| formula | space group | system | method | result | measured |
|---|---|---|---|---|---|
| Na6HfO5 | I4mm | - | r2SCAN meta-GGA | EFG tensor eigenvalue Vzz for Hf 26.8 ×10²¹ V/m²; Hf quadrupolar asymmetry parameter ηQ 0.00; Hf NQCC (absolute value) 2180 MHz; maximum hafnium nuclear quadrupole resonance (NQR) frequency 467 MHz | - |
| cubic AuNi4Y | #216 | - | r2SCAN meta-GGA | perceptual lightness L* 85; colour parameter a* -2; yellowness (b*) 8; chroma (C*ab) 8 | - |
| orthorhombic CaSi2B2O8 | #62 | - | r2SCAN+D3 | total (electronic + ionic) dielectric constant 7 | static permittivity = 6.74 (by parallel-plate capacitance, on a single crystal) |
| orthorhombic Ca2SrGe4 | #71 | - | r2SCAN meta-GGA | EFG tensor eigenvalue Vzz for Sr -2.91 ×10²¹ V/m²; Sr quadrupolar asymmetry parameter ηQ 0.09; Sr NQCC (absolute value) 21.5 MHz; maximum strontium nuclear quadrupole resonance (NQR) frequency 3.58 MHz; EFG tensor eigenvalue Vzz for Ca 0.46 ×10²¹ V/m²; Ca quadrupolar asymmetry parameter ηQ 0.73 | - |
| Fe3OF5 | Cmmm | - | HSE06 hybrid DFT | largest absolute integrated magnetization in any Fe atomic sphere 3.90 μB | - |
| monoclinic SnCdNa2Se2S2 | #5 | - | r2SCAN+rVV10 | EFG tensor eigenvalue Vzz for Cd -12.1 ×10²¹ V/m²; Cd quadrupolar asymmetry parameter ηQ 0.46; EFG tensor eigenvalue Vzz for Sn 6.90 ×10²¹ V/m²; Sn quadrupolar asymmetry parameter ηQ 0.38; EFG tensor eigenvalue Vzz for Se 32.9 ×10²¹ V/m²; Se quadrupolar asymmetry parameter ηQ 0.43 | - |
| monoclinic Cd2BaRb2S4 | #12 | - | AK13 | average electron effective mass 0.73 m0 | - |
| tetragonal ZnSrPF | #129 | O-for-F substitution (OF) | HSE06 hybrid DFT | acceptor ionization energy (0/-) 0.05 eV; (0/-) charge transition level below the CBM 1.66 eV | - |
| luzonite-type AlGa3As4 | - | - | r2SCAN meta-GGA | Froehlich coupling parameter of the electron polaron 0.081; binding energy of the electron polaron 3.0 meV; electron-polaron mass m_pol 0.081 m0; αh 0.188; hole polaron stabilization energy 7.0 meV; h⁺ polaron eff. mass 0.45 m0 | - |
| hexagonal ZnSe | #186 | - | HSE06 hybrid DFT | lattice thermal conductivity along the most conductive direction at 300 K from the Boltzmann transport equation with HSE06 15.55 W/mK | - |
| BaTe(100) grown on tetragonal BaTiO3(100) | - | - | r2SCAN+rVV10 | work of separation 0.66 J/m²; minimum interfacial distance 2.59 Å; dipole-induced potential shift at the interface -0.28 eV | - |
| tetragonal CdMgSi2As4 | #82 | - | r2SCAN meta-GGA | hole Fröhlich polaron binding energy 7 meV; electron polaron binding energy (Fröhlich model) 6 meV | - |